Calculated properties

orthorhombic Sb(SO4)F3 (space group P2_12_12_1) was studied in r2SCAN+rVV10, where its average volume per atom equals 13.3 Å³/atom.
tetragonal Cd3As2 (cadmium arsenide) (space group I4_1/acd) was studied in DFT-PBEsol, where its average volume per atom equals 25.2 Å³/atom. When it is measured, the volume is 25.36 Å³/atom (100 K, diffraction).
Within DFT-r2SCAN, rhombohedral ordered Ba0.5Sr0.5O (space group R-3m) is found to have an average volume per atom of 19.2 Å³/atom.
Hf5MoSi4 (space group P4/m) was studied in DFT-r2SCAN, where its average volume per atom equals 17.2 Å³/atom.
hexagonal Re2MoS4Se2 (space group P-6m2) was studied in rVV10, where its average volume per atom equals 20.3 Å³/atom.
monoclinic SrLaMnSbO6 (space group Pc) was studied in DFT-r2SCAN, where its average volume per atom equals 13.2 Å³/atom.
tetragonal Sr2MgGeN (space group P4/mmm) was studied in DFT-r2SCAN, where its average volume per atom equals 23.3 Å³/atom.
Within DFT-r2SCAN, monoclinic intermetallic Hf2Co3Zn2 (space group C2/m) is found to have an average volume per atom of 14.4 Å³/atom.
tetragonal ordered Cs0.5Rb0.5CaP (space group P4mm) was studied in TPSS, where its average volume per atom equals 34.5 Å³/atom.
T2-MgAl2C2 (space group P-3m1) was studied in r2SCAN+rVV10, where its average volume per atom equals 11.3 Å³/atom. As measured, MgAl2C2 (P-3m1) has a volume of 11.49 Å³/atom (298 K, diffraction).
Within PET-OMAD-S+D3(BJ) (machine-learned potential), orthorhombic ordered HgBr0.75Cl0.75I0.5 (space group Fmm2) is found to have an average volume per atom of 30.1 Å³/atom.
Within DFT-r2SCAN, tetragonal CaRu2Zn2C (calcium ruthenium zinc carbide) (space group P4/mmm) is found to have an average volume per atom of 15.2 Å³/atom.